With RPBE, we obtain for ZnWO4 (space group P2/c) (remark: it relaxed far from the starting structure) an effective isotropic shear modulus μ of 17.0 GPa, a Young's modulus of a randomly oriented polycrystal of 42.0 GPa, an isotropic Poisson's ratio of 0.239, a second-order elastic constant C11 of 134 GPa, a second-order elastic constant C12 of 1.9 GPa and a second-order elastic constant C13 of 56.3 GPa.
In the lab, AgBr (Fm-3m) shows a shear modulus of 8.8 GPa, a Young's modulus of 25.3 GPa, a Poisson's ratio of 0.398 (rock salt, 298 K, Hill average of single-crystal constants, ultrasonic pulse), a C11 of 56 GPa (single crystal, 298 K) and a C12 of 33 GPa (rock-salt, single crystal, 300 K). With revPBE+D3, we obtain for bromargyrite (silver monobromide) an effective isotropic shear modulus μ of 10.3 GPa, a Young's modulus of a randomly oriented polycrystal of 28.9 GPa, an isotropic Poisson's ratio of 0.398, a second-order elastic constant C11 of 78.4 GPa, a second-order elastic constant C12 of 31.2 GPa and a second-order elastic constant C13 of 31.2 GPa.
Calculations on orthorhombic Re2P (space group Pnma) with GGA-PBEsol yield an effective isotropic shear modulus μ of 199 GPa, a Young's modulus of a randomly oriented polycrystal of 495 GPa, an isotropic Poisson's ratio of 0.246, a second-order elastic constant C11 of 677 GPa, a second-order elastic constant C12 of 221 GPa and a second-order elastic constant C13 of 207 GPa.
Experiment gives Nb3Sn (Pm-3n) a Young's modulus of 130 GPa (A15, polycrystal, 300 K, reacted layer, about 1-2 at.% Cu, slightly Sn-poor, vibrating reed), a C11 of 253.8 GPa (single crystal, 300 K, ultrasonic velocity) and a C12 of 112.4 GPa (single crystal, 300 K, ultrasonic velocity). With DFT-LDA, we obtain for A15 niobium-three-tin an effective isotropic shear modulus μ of 39.0 GPa, a Young's modulus of a randomly oriented polycrystal of 110 GPa, an isotropic Poisson's ratio of 0.402, a second-order elastic constant C11 of 244 GPa, a second-order elastic constant C12 of 159 GPa and a second-order elastic constant C13 of 159 GPa.
Experimentally, BeAl2O4 (Pnma) has a shear modulus of 158.58 GPa (olivine, 298 K, Hill average from single-crystal constants, ultrasonic pulse), a Young's modulus of 451 GPa (alexandrite) and a Poisson's ratio of 0.3. Calculations on olivine-type beryllium aluminium oxide with revPBE+D3 yield an effective isotropic shear modulus μ of 155 GPa, a Young's modulus of a randomly oriented polycrystal of 378 GPa, an isotropic Poisson's ratio of 0.216, a second-order elastic constant C11 of 418 GPa, a second-order elastic constant C12 of 117 GPa and a second-order elastic constant C13 of 103 GPa.
With rVV10, we obtain for cubic zinc chromite (space group Fd-3m) an effective isotropic shear modulus μ of 63.9 GPa, a Young's modulus of a randomly oriented polycrystal of 171 GPa, an isotropic Poisson's ratio of 0.341, a second-order elastic constant C11 of 250 GPa, a second-order elastic constant C12 of 145 GPa and a second-order elastic constant C13 of 145 GPa.
With r2SCAN+D3, we obtain for monoclinic lanthanum calcium oxoborate (space group Cm) an effective isotropic shear modulus μ of 41.4 GPa, a Young's modulus of a randomly oriented polycrystal of 110 GPa, an isotropic Poisson's ratio of 0.326, a second-order elastic constant C11 of 161 GPa, a second-order elastic constant C12 of 71.4 GPa and a second-order elastic constant C13 of 87.5 GPa.
With rVV10, we obtain for hexagonal Bi2Ge3O9 (space group P6_3/m) an effective isotropic shear modulus μ of 30.2 GPa, a Young's modulus of a randomly oriented polycrystal of 76.3 GPa, an isotropic Poisson's ratio of 0.265, a second-order elastic constant C11 of 106 GPa, a second-order elastic constant C12 of 26.6 GPa and a second-order elastic constant C13 of 36.2 GPa.